Calculated properties

At the HSE06 hybrid DFT level, Cs3Ag2PdCl9 in P-3m1, No. 164 shows a calculated electronic band gap of 0.00 eV.

According to HSE06 hybrid DFT, KSn(SO4)F in P-1, No. 2 has a calculated electronic band gap of 4.80 eV.

According to HSE06 hybrid DFT, Na2Th(PO4)2 in C2/c has a calculated electronic band gap of 6.90 eV.

At the r²SCANh level, Ba3Nb5O14N in Cm, No. 8 shows a calculated electronic band gap of 2.22 eV.

According to HSE06 hybrid DFT, MgAg2Zn3 in P6/mmm, No. 191 has a calculated electronic band gap of 0.00 eV.

According to AM05, Zr2TaN3 in Immm, No. 71 (constrained to the Zr2VN3 lattice) has a calculated electronic band gap of 0.00 eV.

At the HSE06 hybrid DFT level, Ba3Ge2Po6 in R-3c, No. 167 shows a calculated electronic band gap of 1.53 eV.

At the HSE06 hybrid DFT level, Y2ZrO5 in Pnma, No. 62 shows a calculated electronic band gap of 5.49 eV.

According to AM05, Ti3TaIn2 in P4/mmm, No. 123 (under an applied pressure of 10 GPa) has a calculated electronic band gap of 0.00 eV.

According to HSE06 hybrid DFT, Ac(HF)(BF4)2F in P2_1/m, No. 11 has a calculated electronic band gap of 10.05 eV.

At the HSE06 hybrid DFT level, RbLiSiH6 in P312 shows a calculated electronic band gap of 3.15 eV.

At the HSE06 hybrid DFT level, SrAg3Pd4O12 in Im-3, No. 204 shows a calculated electronic band gap of 0.00 eV.

At the PBE0 level, Hg3Se2Br2 in C2/m (on the r2SCAN+rVV10 structure) shows a calculated electronic band gap of 2.98 eV. In experiments on it, the band gap is 2.22 eV (direct).

At the HSE06 hybrid DFT level, K10NaLa9H2O18 in C2/m, No. 12 shows a calculated electronic band gap of 4.02 eV.

At the HSE06 hybrid DFT level, MgHfMoO6 in P4_2nm, No. 102 shows a calculated electronic band gap of 3.08 eV.

At the HSE06 hybrid DFT level, Sr2MnCu3As4 in P-4m2 shows a calculated electronic band gap of 0.00 eV.

According to r2SCAN meta-GGA, Ca3Fe4Si4 in I-43m, No. 217 has a calculated electronic band gap of 0.00 eV.

According to HSE06 hybrid DFT, hexagonal lanthanum oxysulfide has a calculated electronic band gap of 4.13 eV.

According to HSE06 hybrid DFT, La4BiTeS2 in Imma, No. 74 has a calculated electronic band gap of 0.00 eV.

At the WC level, CaAs2S3O in Cm, No. 8 shows a calculated electronic band gap of 1.19 eV.

At the GW (G0W0 from r²SCAN) level, niobium trisulfide-I in P-1, No. 2 shows a calculated electronic band gap of 1.10 eV. When it is measured, the band gap is 1.0 eV (photoconduction edge).

According to HSE06 hybrid DFT, MgScGaS4 in Pnma, No. 62 has a calculated electronic band gap of 2.86 eV.

According to HSE06 hybrid DFT, beta-SDU has a calculated electronic band gap of 3.64 eV.

At the r2SCAN meta-GGA level, Ta3Au in P4/mmm, No. 123 shows a calculated electronic band gap of 0.00 eV. As measured, Ta3Au (A15, Pm-3n) has a band gap of 0 eV (a metal, no gap).